First-principles data

Crystal; Symmetry; Case; Theory; Remark; Result; experiment
Ca15OsO16; P4/mmm; -; r2SCAN meta-GGA; -; bulk modulus B_0 124 GPa; -
Gd2CuO4; I4/mmm; at 4 GPa; PET-OMat-S (machine-learned potential); -; volume per atom 12.7 Å^3/atom; Gd2CuO4 (I4/mmm) at ambient pressure: volume = 12.85 Å³/atom (diffraction)
corundum-type In2O3; R-3c; at 600 K; r2SCAN meta-GGA; -; "a-axis lattice thermal conductivity 7.2 W m⁻¹ K⁻¹; LTC along the b-axis 7.2 W m⁻¹ K⁻¹; κ_lat (c axis) 7.1 W m⁻¹ K⁻¹"; -
ZrCu3S4; P-43m, #215; (001) plane strained biaxially by -1%; DFT (PBEsol); -; volume per atom 20.0 Å^3/atom; -
Na3YPu2Se6; C2/m, #12; -; r²SCAN+rVV10; -; "energy above hull (E_hull) 0.0 meV per atom; cohesive energy of the solid 4.45 eV/atom; calculated density 5.96 g/cc; SOC-corrected formation energy -1.826 eV/atom"; -
NaTlIn2I4; P2/m, #10; -; r²SCAN+rVV10; -; "principal component of the electric field gradient at the sodium site 0.053 ×10²¹ V/m²; EFG asymmetry parameter η at the Na site 0.26; Na NQCC (absolute value) 0.134 MHz; Na NQR frequency ν_NQR (highest line) 0.068 MHz; principal component of the electric field gradient at the thallium site -1.97 ×10²¹ V/m²; EFG asymmetry parameter η at the Tl site 0.49"; -
MgZnSSe; R3m, #160; -; DFT (PBEsol); -; hole effective mass (harmonic mean over directions) 0.401 mₑ; -
BaAuZn2Si; I4mm, #107; -; r2SCAN meta-GGA; -; minimum optical phonon frequency ω_min at the Γ point (imaginary modes negative) 82.92 cm-1; -
(100)-oriented Ba2TiSe4 surface; I4/mmm, #139; 7.4 Å thick film; DFT (PBEsol); doubtful: the cell's symmetry or starting geometry may have kept it from a lower structure; surface ionization energy 4.20 eV; -
WNi12Ga3; P4/mmm, #123; -; r2SCAN meta-GGA; -; "mean Bader atomic volume of tungsten 13.1 Å³; mean Bader atomic volume of nickel 11.1 Å³; mean Bader atomic volume of gallium 11.1 Å³"; -
PtIn2; Fm-3m; -; r2SCAN meta-GGA; -; "mean α_L (100 K) 9.3 ×10⁻⁶ K⁻¹; mean α_L (200 K) 11.2 ×10⁻⁶ K⁻¹; mean α_L (300 K) 11.6 ×10⁻⁶ K⁻¹; mean α_L (400 K) 11.8 ×10⁻⁶ K⁻¹; mean α_L (500 K) 11.9 ×10⁻⁶ K⁻¹; mean α_L (700 K) 12.0 ×10⁻⁶ K⁻¹"; -
La3Te4; I-43d; -; PBEsol + SOC; -; "TCR at 300 K 0.34 % per K; electrical resistivity at 77 K 39 uOhm cm; resistivity of a 8 nm nanowire along the most favorable of the three axes at 300 K 220 uOhm cm; electronic mean free path λ at T = 300 K weighted by contribution to the current 1.7 nm; Drude lifetime τ_D at T = 300 K 6.0 fs; κ_e (Wiedemann–Franz, 300 K) 3.9 W m⁻¹ K⁻¹"; -
Ca4MgFe8O17; C2, #5; -; r²SCAN+U; -; ΔE_f -2.23 eV/atom; -
C26H38N4O8P2; P-1, #2; -; r²SCAN+rVV10; -; "effective mass m_n* for electrons 25° away from [101] 3.8 mₑ; effective mass m_n* for electrons 5° away from [10−1] 9.3 mₑ; electron effective mass at 4° from the normal to the ac plane 45 mₑ"; -
HgGa2SnCl8; R-3m, #166; -; r²SCAN+rVV10; -; "occupied Sn 5s band centre relative to the VBM -5.62 eV; occupation n_5p per Sn atom 1.2; occupation n_3p per Cl atom 5.4; occupied Cl 3p band centre relative to the VBM -3.16 eV"; -
VMnCo3Si; R3m, #160; -; r2SCAN meta-GGA; -; "calculated density 7.20 g/cc; energy relative to the most stable decomposition products 116 meV per atom; cohesive energy of the solid 4.73 eV/atom; DOS at E_F 0.79 per eV per atom"; -
AgPaV2O8; P-3m1; -; r²SCAN shifted to the HSE06 gap; -; "ordinary refractive index at 589 nm 2.05; refractive index n in the crystallographic c direction at λ = 589 nm 2.15"; -
Fe2Pd8Ag; C2/m, #12; -; r2SCAN meta-GGA; -; magnetic moment 0.82 μB per atom; -
Ge4SSeTe2; R3m, #160; -; r2SCAN meta-GGA; -; minimum optical phonon frequency ω_min at the Γ point (imaginary modes negative) 41.32 cm-1; -
(10-10)-oriented Ba2InRuO6 surface; P-3m1, #164; top layer BaO (out of Ba2InRuO), then 2 O, BaInRu (out of Ba2InRuO) and O; r2SCAN meta-GGA; -; calculated surface gap 0.85 eV; -
NiAuPb2; P-3m1, #164; (10-10) plane strained biaxially by -2.4%; r2SCAN meta-GGA; -; "near-Fermi-level density of states (DOS, window half-width ≈ 0.2 eV) 0.518 states/eV per atom; ⟨v_F⟩ 7.481 10⁵ m/s; mean biaxial stress (tension positive) -2.887 GPa"; -
Pd3Au2Zn; Cmmm, #65; -; r2SCAN meta-GGA; -; "absorption cross section per unit volume of a small sphere in water from 400 to 700 nm 20 μm²/μm³; absorption cross section per unit volume of a small sphere in water from 700 to 1350 nm 4.9 μm²/μm³"; -
VPd2Au; P4/mmm, #123; -1.5% [100] uniaxial strain; SevenNet-0 (machine-learned potential); -; minimum optical phonon frequency ω_min at the Γ point (imaginary modes negative) 68.89 cm-1; -
In2AsP; P-4m2; C on As's site; r²SCAN+rVV10 with HSE06 band edges; -; "E(1−/0) - E_VBM 0.02 eV; E_CBM - E(1−/0) 0.86 eV"; -